DFT results

compound; space group; case; theory; result; experiment
Sc5Co2In4; Pbam; -; r2SCAN; "lattice constant a 7.571 Å; lattice constant b 17.29 Å; lattice constant c 3.287 Å; density 6.188 g/cm³; mean distance to the nearest neighbour 2.708 Å; shortest distance between two atoms 2.530 Å"; a = 7.594, b = 17.34, c = 3.313 Å (single crystal, 296 K, single-crystal X-ray diffraction, on the paper's own axes)
parawollastonite-type cadmium metasilicate; -; -; B3LYP; "lattice constant a 7.036 Å; lattice constant b 7.342 Å; lattice constant c 15.332 Å; cell angle β 95.06 degrees"; a = 6.946, b = 7.256, c = 15.07 Å (on the paper's own axes)
Fe3MoSi2; P4/mmm; uniaxial [001] strain of +0.8%; r2SCAN; "lattice constant a 2.708 Å; lattice constant c 9.032 Å; density 8.011 g/cm³; mean distance to the nearest neighbour 2.384 Å; shortest distance from Mo to its first shell of neighbours 2.625 Å; longest distance from Mo to its first shell of neighbours 2.708 Å"; -
ZnAg2GeTe4; I-4; -; r2SCAN; "lattice constant a 6.355 Å; lattice constant c 12.10 Å; density 5.874 g/cm³; mean distance to the nearest neighbour 2.667 Å"; -
TiGeO4; I-4m2; -; HSE06; "lattice constant a 3.692 Å; lattice constant c 9.614 Å; density 4.675 g/cm³; mean distance to the nearest neighbour 1.892 Å"; -
FePdOTe; P4/nmm; uniaxial [110] strain of -1%; PBEsol; "lattice constant a 3.857 Å; lattice constant c 8.303 Å; density 8.226 g/cm³; mean distance to the nearest neighbour 2.318 Å; shortest distance from Fe to its first shell of neighbours 1.930 Å; longest distance from Fe to its first shell of neighbours 1.930 Å"; -
ordered Cd0.125Hg0.875Te; C2/m; at a pressure of 1 GPa; PBEsol; "lattice constant a 27.69 Å; lattice constant b 4.224 Å; lattice constant c 7.336 Å; density 9.859 g/cm³; mean distance to the nearest neighbour 2.981 Å; shortest distance from Hg to its first shell of neighbours 2.983 Å"; -
BiSbSi2O7; C2; -; r2SCAN; "lattice constant a 7.002 Å; lattice constant b 9.259 Å; lattice constant c 4.654 Å; density 5.567 g/cm³; mean distance to the nearest neighbour 1.731 Å; β of the conventional cell 99.51 °"; -
AlHgSe; P-6m2; -; r2SCAN; "lattice constant a 3.721 Å; lattice constant c 14.07 Å; density 6.034 g/cm³; mean distance to the nearest neighbour 2.684 Å"; -
Ni7Pt4Fe5; Pmmm; Zn_Ni (site 1 of 5), Zn doping level: 7.14%; PBEsol; "lattice constant a 3.630 Å; lattice constant b 3.678 Å; lattice constant c 14.49 Å; mean distance from the doped site to its 12 nearest neighbours 2.598 Å; change in volume per atom 0.791 %"; -
RhNiCo2W2; C2; ε_biax = +0.8% in the (001) plane; r2SCAN; "lattice constant a 4.519 Å; lattice constant b 7.987 Å; lattice constant c 4.458 Å; density 14.02 g/cm³; mean distance to the nearest neighbour 2.577 Å; shortest distance from Co to its first shell of neighbours 2.562 Å"; -
Pd3Se2; R32; -; r2SCAN; "lattice constant a 6.456 Å; lattice constant c 7.854 Å; density 8.385 g/cm³; mean distance to the nearest neighbour 2.544 Å; shortest distance from Pd to its first shell of neighbours 2.544 Å; longest distance from Pd to its first shell of neighbours 2.798 Å"; -
Y3Ir2Pd; C2/m; Pt substituting for Pd, 1 in 4; r2SCAN; "lattice constant a 4.921 Å; lattice constant b 14.76 Å; lattice constant c 3.363 Å; mean distance from the doped site to its 14 nearest neighbours 3.185 Å; change in volume per atom -0.080 %"; -
ordered Ge0.5Si0.5C; R3m; -; r2SCAN; "lattice constant a 3.153 Å; lattice constant c 16.17 Å; density 4.463 g/cm³; mean distance to the nearest neighbour 1.774 Å; shortest distance from Si to its first shell of neighbours 1.928 Å; longest distance from Si to its first shell of neighbours 1.928 Å"; -
Ta2Mo3S5Se5; P1; Cr substituting for Mo (next to 4 S and 2 Se), 1 in 6; r2SCAN+rVV10; "lattice constant a 3.303 Å; lattice constant b 6.549 Å; lattice constant c 14.37 Å; mean distance from the doped site to its 6 nearest neighbours 2.375 Å; change in volume per atom -0.796 %"; -
TiHf2Se3S3; P1; at a pressure of 4.5 GPa; r2SCAN+D3(BJ); "lattice constant a 6.149 Å; lattice constant b 6.158 Å; lattice constant c 6.672 Å; density 6.583 g/cm³; mean distance to the nearest neighbour 2.482 Å; shortest distance from Se to its first shell of neighbours 2.542 Å"; -